First-principles data

With r2SCAN, we obtain for Au2Pt3Ba8 [C2/m, #12] a ħω_p of 1.55 eV, a √⟨v_F²⟩ of 2.83 ×10⁵ m/s, a ρλ of 61.8 ×10⁻¹⁶ Ω m², a minimum plasma energy ħω_p of 1.28 eV, a maximum plasma frequency of 1.78 eV and a ρλ product along the best axis of 49.3 ×10⁻¹⁶ Ω m².

With r2SCAN with HSE06 band edges, we obtain for Al_Mg in diopside-type MgCaGe2O6 (at the defect's most favorable μ limit) a midgap formation energy of -0.40 eV.

Calculations on In2ZnSe4 [Fd-3m, #227] with r2SCAN+rVV10 shifted to the HSE06 gap yield a long-wavelength index of refraction of 2.82, an optical dielectric constant of 7.94, an index of refraction at 589 nm of 3.09, an optical absorption edge at 1 μm⁻¹ (direct transitions only) of 1.59 eV, a theoretical E_onset − E_g of 0.40 eV and an optical absorption edge at 10 μm⁻¹ (direct transitions only) of 2.98 eV. Experimentally, In2ZnSe4 (I-4) has an electronic permittivity of 6.84 (film, nanostructure, transmittance and reflectance).

With r2SCAN+rVV10, we obtain for PdHoLaTe3 [P2_1/m, #11] a 5d-projected local density of states at the Fermi level per eV per lanthanum atom of 0.039, a 4f-projected local density of states at the Fermi level per eV per lanthanum atom of 0.010, a 5d-projected local density of states at the Fermi level per eV per holmium atom of 0.036, a 4d-projected local density of states at the Fermi level per eV per palladium atom of 0.049, a 5s-projected local density of states at the Fermi level per eV per tellurium atom of 0.00 and a 5p-projected local density of states at the Fermi level per eV per tellurium atom of 0.024.

Calculations on free carriers (electrons) in ReBa2NaO6 [Fm-3m, #225] with r2SCAN + spin-orbit coupling yield a maximum PF/τ at room temperature of 13 ×10¹⁰ W/(m K² s), a maximum PF/τ at 600 K of 29 ×10¹⁰ W/(m K² s) and a maximum PF/τ at 900 K of 35 ×10¹⁰ W/(m K² s).

Calculations on TaLi2O3 [Immm, #71] with r2SCAN+rVV10 yield a bulk elastic modulus of 161 GPa.

Calculations on D022 Al3Nb (-1.5% [100] uniaxial strain) with PBEsol yield a lowest ω_opt(Γ) (< 0 if imaginary) of 174.8 cm⁻¹.

With r2SCAN, we obtain for Co5La6GeC5 [Pmmm, #47] a maximum atomic magnetic moment μ_max of 1.43 μ_B, a saturation magnetization of 0.00 T, a magnitude of the spin polarisation P at the Fermi energy of 0.00 % and a min(E_non-FM) − E_FM of -111 meV per magnetic atom.

With r2SCAN+rVV10, we obtain for Cs4AtBr3 [Cmmm, #65] a minimum Cs–Br interatomic distance of 3.57 angstrom and a minimum Cs–At interatomic distance of 3.81 angstrom.

With r2SCAN, we obtain for SrN3Cl [P2_1/m, #11] a formation energy relative to the convex hull of 28 meV atom⁻¹, a crystal binding energy relative to isolated atoms of 4.52 eV per atom and a calculated density of 3.23 g cm⁻³.

Calculations on Ir2Y2Si [C2/c, #15] with r2SCAN yield a calculated density of 9.94 g cm⁻³, a decomposition energy ΔE_d (compound minus competing phases) of 23 meV atom⁻¹, a crystal binding energy relative to isolated atoms of 6.46 eV per atom and a density of states at the Fermi level of 0.67 per eV per atom.

Calculations on Hf5Si3 [P63/mcm] (at 300 K) with r2SCAN yield a median heat-carrier speed in the most thermally conductive direction of 2.1 km s⁻¹ and a median lifetime of heat-carrying phonons along the direction of highest thermal conductivity of 51 ps.

Calculations on C2H3ClCuN [Pnma, #62] with r2SCAN+rVV10 shifted to the HSE06 gap yield an optical absorption edge at 1 μm⁻¹ (direct transitions only) of 4.59 eV, a theoretical E_onset − E_g of 0.32 eV, an optical absorption edge at 10 μm⁻¹ (direct transitions only) of 4.72 eV, a direct-transition absorption coefficient α(589 nm) of 0.00 per μm and a photovoltaic efficiency limit of a 0.5 μm film from direct optical transitions of 0.0 %.

Calculations on BiPd8Mg2 [Immm, #71] with r2SCAN yield an ε_2^inter(0.5 eV) of 74, an ε_2^inter(0.75 eV) of 52, an ε_2^inter(1 eV) of 37, an ε_2^inter(1.25 eV) of 32, an ε_2^inter(1.5 eV) of 26 and an ε_2^inter(2 eV) of 16.

Calculations on Ti4ScSi2N8 [R-3m, #166] with r2SCAN yield an E_form of -1.69 eV per atom.

With HSE06, we obtain for H_i in a-AlN (atomic ratio Al:N = 50:50) (mean of the individual site values, E_F at the valence band top, Δμ = 0 relative to the H2 molecule) (remark: this method failed its lab check in oxides; a learned potential made the glass) a defect formation energy E_f in the +1 charge state of -2.52 eV and a defect formation energy E_f in the -1 charge state of 2.80 eV.